Computed values

Calculations on La5B3O13 [P63/m] with DFT-r2SCAN yield a computed band gap E_g of 0.00 eV.
With DFT-r2SCAN, we obtain for Bi4Cs6O9 [P-1] a stiffness coefficient c11 of 36.6 GPa, a stiffness coefficient c12 of 12.2 GPa, a stiffness coefficient c13 of 15.3 GPa, a stiffness coefficient c22 of 44.9 GPa, a stiffness coefficient c23 of 13.5 GPa and a stiffness coefficient c33 of 29.8 GPa.
Calculations on Ga7Cu4La3 [C2/m] with DFT-r2SCAN yield an unscreened free-carrier plasma energy ħω_p of 2.99 eV, a smallest eigenvalue of the unscreened plasma frequency tensor of 2.58 eV, a lowest volume plasmon energy E_p of 13.53 eV, a plasmonic quality factor −ε_1/ε_2 at 633 nm of 0.20, a solar absorptance α_s (opaque) of 39 % and a daylight transmission at 10 nm thickness of 21 %.
Calculations on the (110) surface of NaAgO [I4/mmm] with DFT-r2SCAN yield an E_vac − E_VBM of 4.05 eV.
With DFT-HSE06, we obtain for Cl_S in Nd10S19 [P42/n] (site 2a at 0.25 0.25 0.25) (remark: 4f levels left out) a (+/0) donor level above the valence band of 1.17 eV and a (+/0) donor level below the conduction band of 0.02 eV.
Calculations on AlAgTeS [Cc] with r2SCAN+rVV10 and r2SCAN yield a maximum longitudinal piezoelectric coefficient e_33* of 0.24 C m⁻², a largest longitudinal piezoelectric modulus d of 5.4 pC/N, a largest piezoelectric shear constant d of 11.7 pC/N, a magnitude of the hydrostatic piezoelectric coefficient d_h of 0.6 pC/N, a largest longitudinal open-circuit electric field per unit uniaxial stress of 65.6 mV m/N and a square of the maximum thickness-mode electromechanical coupling factor of 0.8 %.
Calculations on Mo2La2C3 [C2/m] with DFT-r2SCAN yield an optical dielectric constant (real part, 633 nm) of -0.69 and an ε_2 at 633 nm of 15.
With r2SCAN+rVV10, we obtain for AlPtCa2 [R3m] a computed energy gap including spin-orbit interaction of 0.00 eV.
With DFT-r2SCAN, we obtain for PtAu2Sn3 [R-3c] a L* of 89, a CIELAB red-green coordinate a* of -4, a yellowness (b*) of 7 and a C* value in CIELAB color space of 8.
Calculations on Sn2In3IrSc3 [P-62m] with DFT-r2SCAN (remark: metallic, and in good metals electrons carry most of the heat) yield a B/G of 1.85, a longitudinal speed of sound of 4.31 km/s, a shear wave velocity of 2.41 km/s, an average sound speed v_avg of 2.69 km/s, a Debye temperature θ_D of 285 K and a theoretical minimum κ_L of 0.65 W/(m·K).
With r2SCAN+rVV10, we obtain for WSTe on PtSTe an adhesion energy of 16.3 meV Å⁻², an interlayer distance of 4.00 Å and an interface dipole (ID) of -0.115 eV.
With DFT-r2SCAN, we obtain for Ag2PO4 [P-1] an energy above the convex hull of 23 meV/atom, a crystal binding energy relative to isolated atoms of 4.24 eV per atom and a density ρ of 5.45 g cm⁻³.
With DFT-PBEsol, we obtain for neutral v_Rh in PtRh3 [P63/mmc] (24-atom cell) a DOS near E_F (about ±0.4 eV) of 1.709 states/eV per atom.
With DFT-r2SCAN, we obtain for the (101) surface of MoAs2S [P-1] an electron work function of 4.76 eV.
Calculations on silicon monotelluride (SiTe) [Cmc21] with DFT-r2SCAN yield a compression modulus of 21 GPa.
With r2SCAN+rVV10, we obtain for Ca3PdSb2 [Pnma] a conduction-band effective mass of 0.61 mₑ.
Calculations on electrons in the conduction band of BiAlPd2Hf2 [I-42d] with HSE06 with spin–orbit coupling yield a S (300 K, doping 1e+18 cm⁻³) of -429 uV/K, a S (300 K, doping 1e+19 cm⁻³) of -241 uV/K, a S (300 K, doping 1e+20 cm⁻³) of -122 uV/K and a S (300 K, doping 1e+21 cm⁻³) of -36 uV/K.
Calculations on a 2D form of silicon(IV) sulfide (SiS2) (two layers, parallel, S over S) with PBEsol+D3(BJ) yield a binding energy per unit area between the two layers of 0.348 J m⁻².
With DFT-PBEsol, we obtain for aluminium arsenide (AlAs) [Cmcm] a cell volume per atom of 18.1 Å³/atom. In experiments on AlAs (F-43m), the volume is 22.67 Å³/atom (diffraction).
With r2SCAN+rVV10 with HSE06 band edges, we obtain for In vacancy in In7GaP8 [F-43m] (site 4a at 0 0 0, in the growth that favours it most) (remark: further charges may be stable) a formation energy for E_F in the middle of the band gap of 2.08 eV.
Calculations on lithium tetraiodogallate (LiGaI4) [P21/c] with DD-r2SCANH with spin-orbit coupling yield an E_g^dir − E_g (DD-r2SCANH) of 0.11 eV.
With DFT-r2SCAN, we obtain for VCuN2 [R-3m] a DOS near E_F (about ±0.2 eV) of 0.394 states/eV per atom, a mean Fermi speed of 2.405 10⁵ m/s, a Drude plasma energy ħω_p averaged over directions of 2.556 eV, a free-carrier plasma energy in the ab plane of 2.477 eV, a c-axis Drude plasma frequency of 2.706 eV and an orientationally averaged ρλ figure of merit of 20.62 10⁻¹⁶ Ω m².
With r2SCAN+U shifted to the HSE06 gap, we obtain for Mn2P4O13 [C2221] a lowest photon energy with direct absorption coefficient α_dir ≥ 1 μm⁻¹ of 3.44 eV, a computed absorption onset relative to the band gap of 0.14 eV, a lowest photon energy with direct absorption coefficient α_dir ≥ 10 μm⁻¹ of 3.99 eV, an α_dir(589 nm) of 0.00 per μm and an ideal solar cell efficiency for a 0.5 μm thick absorber with direct absorption only of 1.5 %.
With DFT-r2SCAN, we obtain for Ni3MnS4 [P-43m] (-0.75% biaxial strain in the (110) plane) a cell volume per atom of 16.5 Å³/atom.